Calculated properties

Task: estimate the DFT-r2SCAN result for In4Nb2O7 [#164].
Answer: magnetization M 0.00 μ_B/atom

Task: estimate the DFT-PBEsol result for Ag2Cd [R-3m] (on the lattice of Ag2In).
Answer: basal-plane ρe-ph at 300 K 5.665 μΩ-cm, ρc (phonon-limited, 300 K) 4.281 μΩ-cm, λep 0.302 and electronic MFP λe (T = 300 K) 20.81 nm

Q: What does r2SCAN+D3 give for La2IrI2 [#166]?
A: The density ρ is 6.95 g/cm^3, the energy relative to competing phases is 57 meV per atom and the density of states at the Fermi level is 0.63 per eV per atom.

Task: estimate the DFT-PBE result for SrMnF4 [#36].
Answer: density ρ 3.96 g/cm^3, energy relative to competing phases 35 meV per atom and crystal binding energy relative to isolated atoms 4.79 eV per atom

Task: estimate the DFT-PBE result for Ca2Be(N3)N2 [#166].
Answer: density ρ 2.05 g/cm^3, energy relative to competing phases 256 meV per atom, crystal binding energy relative to isolated atoms 4.60 eV per atom and density of states at the Fermi level 0.15 per eV per atom

Task: estimate the DFT (LDA) result for 1T-platinum diselenide [#164] (under biaxial strain of -3% in the (0001) plane, other dimensions fixed).
Answer: density of electronic states g(E) within roughly 0.2 eV on either side of the Fermi level 0.260 states/eV per atom, ⟨vF⟩ 5.162 10⁵ m/s, strain energy 33.60 meV per atom and average of the two in-plane principal stresses (tension taken as positive) -9.483 GPa

Task: estimate the DFT-PBE result for wurtzite BP [P63mc] (+1.6% biaxial strain in the (11-20) plane).
Answer: directional harmonic mean hole mass ⟨1/mh*⟩⁻¹ 0.363 m_0

Q: What does DFT-PBE give for Li3Al2 [#166]?
A: The K0 is 39 GPa.

Task: estimate the DFT-r2SCAN result for Sm6Mn3Sb4O6 [#71].
Answer: density ρ 6.86 g/cm^3, energy relative to competing phases 25 meV per atom and density of states at the Fermi level 0.13 per eV per atom

Q: What does PBE+D3(BJ) give for a sheet of InGaSeTe [R3m] (2 layers)?
A: The cleavage energy is 0.34 J/m².

Q: What does DFT-r2SCAN give for RhRu [#156] (with the lattice vectors of RhCu)?
A: The resistivity–mean free path product in the basal plane is 4.122 10⁻¹⁶ Ω m² and the c-axis resistivity–mean free path product is 7.095 10⁻¹⁶ Ω m².

Q: What does DFT-PBE give for Ti3Rh5 [#65]?
A: The magnetization M is 0.00 μ_B/atom.

Task: estimate the r2SCAN+rVV10 result for K3Ag3Bi2 [#166].
Answer: highest hole effective mass in any crystal direction 1.22 m_0, splitting between the top two valence bands at the VBM 0.00 eV, minimum energy separation to the next conduction band for states near the CBM 0.20 eV, closest approach in energy of the top valence band to the next lower band around the VBM 0.00 eV, mean effective mass m* of the heavier charge carrier 0.82 m_0 and contrast between the preferred directions of electrons and holes 24.8

Task: estimate the DFT-r2SCAN result for Sc3RuC4 [#71].
Answer: density ρ 5.12 g/cm^3, crystal binding energy relative to isolated atoms 6.69 eV per atom and density of states at the Fermi level 0.321 per eV per atom

Task: estimate the r2SCAN+rVV10 result for SnF3 [#148].
Answer: density ρ 4.63 g/cm^3, energy relative to competing phases 37 meV per atom and crystal binding energy relative to isolated atoms 4.14 eV per atom

Task: estimate the PBEsol+DMFT at 600 K with a fixed double counting, paramagnetic result for LiCr2O4 [#26] (double counting: fixed, kelvin: 600).
Answer: band gap of the paramagnetic state from DMFT 0.0 eV, maximum persistent local magnetic moment along one axis in the paramagnetic state (DMFT) 2.5 μB and maximum instantaneous local moment along a single axis (DMFT) 2.79 μB

Task: estimate the r2SCAN+U result for La2MnFeO6 [#14].
Answer: cell volume per atom 12.2 Å^3/atom

Q: What does DFT-r2SCAN give for Cr3SbS6 [#146]?
A: The magnetization M is 0.90 μ_B/atom.

Q: What does DFT-HSE06 give for Pr2SnO2S3 [Pnma]?
A: The density ρ is 5.40 g/cm^3 and the energy relative to competing phases is 12 meV per atom.

Task: estimate the r2SCAN+rVV10 result for the (110) face of Yb4Sb2O [#139].
Answer: γ_surf 1.06 J/m²

Task: estimate the PET-OMAD-S (machine-learned potential) result for TaNbC2 [P4/mmm].
Answer: Hill shear modulus 142.2 GPa, E_VRH 366.7 GPa, frequency of the highest optical mode at Γ in the computed cell 607.7 1/cm, mixing enthalpy with respect to Fm-3m TaC and Fm-3m NbC -4.204 meV per atom, Poisson's ratio (Hill) 0.289 and vL (polycrystal) 6.527 km/s

Q: What does PET-OMat-S (machine-learned potential) give for Li2O [Fm-3m] (+1.5% shear strain between [001] and [110]) (remark: without LO-TO splitting)?
A: The highest phonon wavenumber at q = 0 (without LO–TO splitting) is 528 1/cm.
When unstrained Li2O (antifluorite, Fm-3m) is measured, the highest zone-centre phonon is 520 cm⁻¹ (powder, Raman spectroscopy).

Task: estimate the DFT-r2SCAN result for SrZn2N2 [#164].
Answer: ΔHf -0.43 eV per atom

Task: estimate the DFT-r2SCAN result for Li2MgTiO4 [#119].
Answer: ΔHf -2.87 eV per atom

Q: What does DFT-r2SCAN give for Li2(BF4)F [#141]?
A: The density ρ is 2.51 g/cm^3, the energy relative to competing phases is 25 meV per atom and the crystal binding energy relative to isolated atoms is 4.86 eV per atom.

Task: estimate the r2SCAN+rVV10 result for sodium ditungstate (Na2W2O7) [#64].
Answer: ΔHf -2.35 eV per atom
Experimentally, Na2W2O7 (Cmce) has a formation enthalpy of -574.8 kcal/mol (298 K).

Task: estimate the DFT-r2SCAN result for KCu2S2 [#44].
Answer: ΔHf -0.63 eV per atom

Task: estimate the PBEsol with the coupling to phonons result for Ba2Cu2Ga [#164].
Answer: linear specific heat coefficient 19.78 mJ/(mol K²)

Q: What does PBE+D3(BJ) give for a free-standing 2D crystal of ZrMoS4 [#59] (1-layer slab)?
A: The cleavage energy is 0.51 J/m².

Task: estimate the DFT-r2SCAN result for La2CoCuI [#38].
Answer: maximum local magnetic moment 1.37 μB, magnetization 0.00 T, magnitude of the spin polarisation P at the Fermi energy 0.0 % and energy gain of the FM state over the most stable alternative spin configuration -4.6 meV per magnetic atom

Q: What does DFT-PBE give for Na4B2O3Te2 [#150]?
A: The density ρ is 3.23 g/cm^3, the energy relative to competing phases is 118 meV per atom and the crystal binding energy relative to isolated atoms is 4.31 eV per atom.

Task: estimate the DFT-PBEsol result for Mg6WTeO12 [R-3].
Answer: ΔHf -2.43 eV per atom